Table 5. First ionization potential of some elements
Element	IE (eV)
Al	5.99
Bk	6.20
Pm	5.58
Pd	8.34